crystal & method & E_f [eV atom⁻¹] & lab value \\
\hline
L12 Pd3Fe & r²SCAN & -0.16 & formation enthalpy = -63.99 kJ/mol, or -0.1658 eV/atom (high-temperature direct synthesis calorimetry) \\